{"compound": "Li₂Ga₇", "space_group": "Cm", "method": "DD-RSH-CAM with spin-orbit coupling", "computed energy gap [eV]": 0.14}
{"compound": "BaHBrCl", "space_group": "Pm", "system": "+1% biaxial strain in the (001) plane", "method": "WC", "computed energy gap [eV]": 5.19}
{"compound": "monoclinic HfO2", "space_group": "P21/c", "method": "r2SCANh", "computed energy gap [eV]": 5.50, "expt.": "band gap = 6.0 eV (monoclinic, approximate)"}
{"compound": "Cu3Au-type Mn₃Ge", "system": "+1% biaxial strain in the (001) plane", "method": "HSEsol", "computed energy gap [eV]": 0.00, "expt.": "unstrained Mn3Ge (phase not stated): band gap = 0 eV (a metal, no gap)"}
{"compound": "Sc4NbCo5", "space_group": "P4/mmm", "system": "(101) surface, 12.1 Å film", "method": "HISS", "computed energy gap [eV]": 0.00}
{"compound": "Tl2In3Br5", "space_group": "C2/m", "method": "HSE", "computed energy gap [eV]": 1.93}
{"compound": "NaLi2PbF8", "space_group": "P2/m", "method": "HSE", "computed energy gap [eV]": 3.62}
{"compound": "Bi₈Te₉", "space_group": "R3̄m", "method": "HSE", "computed energy gap [eV]": 0.00}
{"compound": "HgIn2TeS3", "space_group": "P1", "method": "HSE", "computed energy gap [eV]": 1.67}
{"compound": "Gd3ScO6", "space_group": "Ia-3", "method": "HSE", "computed energy gap [eV]": 4.91}
{"compound": "LiNbO3-type MnTiO₃", "method": "HSE", "computed energy gap [eV]": 3.32}
{"compound": "K2ReF8", "space_group": "Pnma", "method": "HSE", "computed energy gap [eV]": 3.25}
{"compound": "La₅NSe₄", "space_group": "I4/mmm", "method": "HSE", "computed energy gap [eV]": 0.00}
{"compound": "tetragonal zircon BiVO4", "space_group": "I41/amd", "system": "+1.5% biaxial strain in the (001) plane", "method": "r²SCAN", "computed energy gap [eV]": 3.00}
{"compound": "GeSiO₄", "space_group": "C222₁", "method": "HSE", "computed energy gap [eV]": 6.43}
{"compound": "CdZn3O4", "space_group": "Pmn21", "method": "DD-r2SCANH with spin-orbit coupling", "computed energy gap [eV]": 2.52, "expt.": "CdZn3O4 (alloy, P63mc): band gap = 2.46 eV (film, near-band-edge luminescence)"}